- Zr4Si3Sb5 (P-4m2): DFT-r2SCAN bulk modulus 106 GPa
- CdPd2Zr (Fm-3m): DFT-PBEsol bulk modulus 154 GPa
- AlCoFe14 (Cmmm): DFT-r2SCAN bulk modulus 173 GPa
- CuIn3Se5 (P1): r2SCAN+rVV10 bulk modulus 38 GPa
- Fe9Ti2Zr (R-3m): DFT-r2SCAN bulk modulus 155 GPa
- PtSi2 (Fm-3m): DFT-PBEsol bulk modulus 167 GPa
- In4ZnPd2 (R-3m): DFT-r2SCAN bulk modulus 74 GPa
- LaMg8 (I4/mmm): DFT-PBEsol bulk modulus 37 GPa
- V12MnSi3 (Pmmm): DFT-r2SCAN bulk modulus 185 GPa
- ZnNi2Fe (I4/mmm): DFT-r2SCAN bulk modulus 182 GPa
- In5ZnCa6 (Cmmm): DFT-r2SCAN bulk modulus 38 GPa
- VTiCP (P-6m2): DFT-r2SCAN bulk modulus 217 GPa
- Ba2FeSbO6 (Fm-3m): DFT-PBEsol (remark: not the ground state) bulk modulus 151 GPa
- GeBiTe3 (R-3): rVV10 bulk modulus 27 GPa
- ZrIr4Zn2Ga (P4/mmm): DFT-r2SCAN bulk modulus 231 GPa
- Nb2Ca3O8 (C2/m): MACE-MPA-0 (machine-learned potential) bulk modulus 79 GPa
- Zr4Fe3Li2Na3O15 (P-62m): DFT-r2SCAN bulk modulus 103 GPa
- Rh5Ti3 (Pbam): DFT-r2SCAN bulk modulus 225 GPa
- SrLi4P2 (R-3m): DFT-r2SCAN bulk modulus 44 GPa
- Zn3AuPtPdZr3 (P-6): DFT-r2SCAN bulk modulus 143 GPa
- CdBaGe (P6_3/mmc): DFT-r2SCAN bulk modulus 40 GPa
- RuSi2 (Cmce): DFT-r2SCAN bulk modulus 201 GPa
- Ga3Au2PdMg3 (P-62m): DFT-r2SCAN bulk modulus 90 GPa
- VLiK2O4 (C2/m): DFT-r2SCAN bulk modulus 41 GPa
- Sn2PdPt3La2 (P3m1): MACE-MPA-0 (machine-learned potential) bulk modulus 90 GPa
- Mo4Cu3O12 (R-3): r2SCAN+U bulk modulus 222 GPa
- sylvanite AuAgTe4: B3LYP, Reuss's bound, as under hydrostatic pressure bulk modulus 17 GPa [experimental value: bulk modulus 41.1 GPa (low-pressure monoclinic P2/c, single crystal, 300 K, high-pressure XRD)]
- ZnPd4Sr2Ge3 (P-4m2): DFT-r2SCAN bulk modulus 93 GPa
- Ca2Pd3Sb4 (I4/mmm): DFT-r2SCAN bulk modulus 64 GPa
- Pd2Sc3Mg (P4/mmm): HISS bulk modulus 82 GPa
- SrZnS2 (Pnma): DFT-r2SCAN bulk modulus 45 GPa
- SrSnSO6 (P312): SevenNet-l3i5+D3(BJ) (machine-learned potential) bulk modulus 108 GPa